First-principles data

Compound & Symmetry & Case & Theory & Remark & Calculated VBM–CBM gap [eV] & observed \\
\hline
monoclinic Nd$_{3}$Ni$_{2}$TaO$_{9}$ & P2$_{1}$/c & - & r2SCAN & 4f levels left out & 2.84 & - \\
cubic CoW & Pm-3m & at the lattice parameters of CoFe & HSE06 & - & 0.00 & - \\
perovskite KTaO$_{3}$ & - & optimized from Pm-3m input geometry & HSE06 & - & 3.52 & band gap = 3.5 eV (powder, diffuse reflectance) \\
monoclinic TiSn$_{2}$Se$_{6}$ & C2/m & -3% biaxial strain parallel to (001), zero out-of-plane strain & SCAN & - & 0.00 & - \\
monoclinic C$_{14}$H$_{12}$N$_{2}$O$_{2}$ & Pc & - & r²SCAN+rVV10 & - & 2.27 & - \\
monoclinic Rb$_{2}$Mn(SO$_{4}$)F$_{3}$ & P2$_{1}$/c & - & r²SCAN+U & - & 1.98 & - \\
monoclinic CaCu$_{2}$SnGeTe$_{4}$ & Cm & - & HSE06 & - & 0.92 & - \\
LaFeNi3Cu & P-6m2 & - & r2SCAN & - & 0.00 & - \\
monoclinic Sn$_{5}$O$_{6}$ & P2$_{1}$/c & - & HSE06 & - & 2.13 & - \\
trigonal CaCu$_{2}$Se$_{2}$ & P-3m1 & at the lattice parameters of CaCu$_{2}$S$_{2}$ & HSE12s & - & 2.58 & - \\
triclinic ScAsO$_{4}$·H$_{2}$O & P-1 & - & HSE06 & - & 6.52 & - \\
monoclinic Pd$_{2}$P$_{2}$O$_{7}$ & C2/c & - & HSE06 & - & 2.87 & - \\
trigonal CoPdSb$_{2}$ (10-10) surface & P-3m1 & 17.1 Å thick film & PBEsol & - & 0.00 & - \\
tetragonal MgZnO$_{2}$ & P-4m2 & -1% uniaxial deformation along [001] & r2SCAN & - & 2.53 & Mg0.5Zn0.5O (alloy): band gap = 4.5 eV (film) \\
W2CuAl4Si & P-4m2 & - & r2SCAN & - & 0.00 & - \\
K2NiF6 & Fm-3m & - & HSE06 & - & 4.75 & - \\
tetragonal Ba$_{2}$TlNbO$_{6}$ & I4/m & - & LDA & - & 2.12 & - \\
tetragonal Ga$_{2}$Te$_{5}$ & I4/m & -2.4% uniaxial deformation along [001] & DD-r²SCANH+SOC & - & 1.58 & Ga2Te5 (I4/m): smallest direct gap = 1.36 eV (film, optical absorption corrected for scattering) \\
triclinic Hf$_{2}$ON$_{2}$ & P1 & - & HSE06 & - & 3.21 & - \\
tetragonal AgGa$_{3}$As$_{2}$Se$_{2}$ & P-4m2 & +2.4% biaxial strain parallel to (110), zero out-of-plane strain & r2SCAN & - & 0.22 & - \\
tetragonal Sr$_{3}$CaBr$_{8}$ & I4/mmm & +3% [001] uniaxial strain, lateral dimensions fixed & evGW0@PBEsol & - & 5.87 & - \\
triclinic HgTi$_{2}$O$_{5}$ & P-1 & - & r²SCANh & - & 3.85 & - \\
triclinic HgGa$_{2}$Te$_{2}$Se$_{2}$ & P1 & - & HSE06 & - & 1.54 & - \\
hexagonal CdTi & P-6m2 & at the lattice parameters of MgTi & HSE12 & - & 0.00 & - \\
monoclinic BiAlGeO$_{5}$ & C2/c & - & r2SCAN & - & 2.96 & - \\
rhombohedral BiSiTe$_{3}$ & R-3 & - & GW (G₀W₀@r²SCAN) & - & 1.43 & band gap = 0.25 eV (infrared absorption edge) \\
monoclinic Ba$_{4}$Ag$_{2}$AsP & P2/m & - & HSE06 & - & 1.12 & - \\
rhombohedral Zn$_{3}$AlPS$_{3}$ & R3m & - & r2SCAN & - & 2.50 & - \\
TlPbI3 & Cmcm & on the r2SCAN+rVV10 structure & r²SCAN with spin-orbit coupling & - & 1.67 & band gap = 2.3 eV (indirect) \\
monoclinic PtPdV$_{6}$Si$_{4}$ & Pm & -1% uniaxial deformation along [010] & HSE12s & - & 0.00 & - \\
rhombohedral SrAl$_{2}$Sb$_{2}$O$_{7}$ & R32 & - & an optimally tuned hybrid with spin-orbit coupling & - & 5.49 & - \\
monoclinic LiSeO$_{3}$F & C2/m & at the lattice parameters of LiSO$_{3}$F & rVV10 & - & 3.13 & - \\